DFT results

Task: estimate the DFT-HSE06 result for Mg2TaNb3N6 (C2/m).
Answer: calculated band gap including spin-orbit coupling 0.00 eV

Task: estimate the DFT-HSE06 result for Sc6BiAs3P2 (C2/m).
Answer: calculated band gap including spin-orbit coupling 0.00 eV

Q: What does DFT-r2SCAN give for Mg2Cu2SbAs (Pm)?
A: The calculated band gap including spin-orbit coupling is 0.00 eV.

Task: estimate the DFT-HSE06 result for Y6Te3Se2S (C2/m).
Answer: calculated band gap including spin-orbit coupling 0.00 eV

Task: estimate the DFT-r2SCAN result for YGa2Sb (P4/mmm).
Answer: calculated band gap including spin-orbit coupling 0.00 eV

Q: What does DFT-HSE06 give for MgHfP2 (R-3m)?
A: The calculated band gap including spin-orbit coupling is 0.00 eV.

Task: estimate the DFT-HSE06 result for Pd4GaBi (Pmna).
Answer: calculated band gap including spin-orbit coupling 0.00 eV

Task: estimate the DFT-r2SCAN result for Am5CmN6 (C2/m).
Answer: calculated band gap including spin-orbit coupling 0.00 eV

Task: estimate the DFT-r2SCAN result for Li2MnPtO6 (C2).
Answer: calculated band gap including spin-orbit coupling 0.00 eV

Task: estimate the r2SCAN+rVV10 result for NbIr2Te6 (C2/m).
Answer: calculated band gap including spin-orbit coupling 0.00 eV

Task: estimate the DFT-r2SCAN result for MoRhPt (I4mm).
Answer: calculated band gap including spin-orbit coupling 0.00 eV

Task: estimate the DFT-HSE06 result for a random substitutional alloy of InV0.75P0.25O4 (Cmcm).
Answer: calculated band gap including spin-orbit coupling 4.70 eV and calculated band gap bowing parameter 1.93 eV

Q: What does DFT-r2SCAN give for ZrIrPd2 (P4/mmm)?
A: The calculated band gap including spin-orbit coupling is 0.00 eV.

Q: What does DFT-r2SCAN give for HfMn3Rh4 (Im-3m)?
A: The calculated band gap including spin-orbit coupling is 0.00 eV.

When Ta2NiS5 (Cmcm) is measured, the optical gap is 0.27 eV (for direct transitions, at an unstated temperature, by infrared spectroscopy, on a single crystal).
Task: estimate the r2SCAN+rVV10 result for Ta2NiS5 (Cmcm).
Answer: calculated band gap including spin-orbit coupling 0.00 eV

Q: What does DFT-r2SCAN give for WFe14Si (Cmmm)?
A: The calculated band gap including spin-orbit coupling is 0.00 eV.

Task: estimate the DFT-r2SCAN result for Nb4W3Mo (Pmmm).
Answer: calculated band gap including spin-orbit coupling 0.00 eV

Task: estimate the DFT-HSE06 result for SnBi2Te (P4/nmm).
Answer: calculated band gap including spin-orbit coupling 0.00 eV

Task: estimate the DFT-r2SCAN result for PdPtCu2 (P4/mmm).
Answer: calculated band gap including spin-orbit coupling 0.00 eV

Q: What does r2SCAN+rVV10 give for Ba2Pt (P-3m1)?
A: The calculated band gap including spin-orbit coupling is 0.00 eV.

Q: What does HSEsol give for Cd31SnSe24S8 (Cm)?
A: The calculated band gap including spin-orbit coupling is 1.48 eV, the mass density is 5.50 g/cc and the signed distance to the hull of all other phases (positive above) is 23 meV/atom.

Task: estimate the DFT-r2SCAN result for VW3Mo2 (Cmmm).
Answer: calculated band gap including spin-orbit coupling 0.00 eV

Task: estimate the DFT-r2SCAN result for Ta2SiH (I4/mcm).
Answer: calculated band gap including spin-orbit coupling 0.00 eV

Q: What does DFT-r2SCAN give for Au4InSn5 (Immm)?
A: The calculated band gap including spin-orbit coupling is 0.00 eV.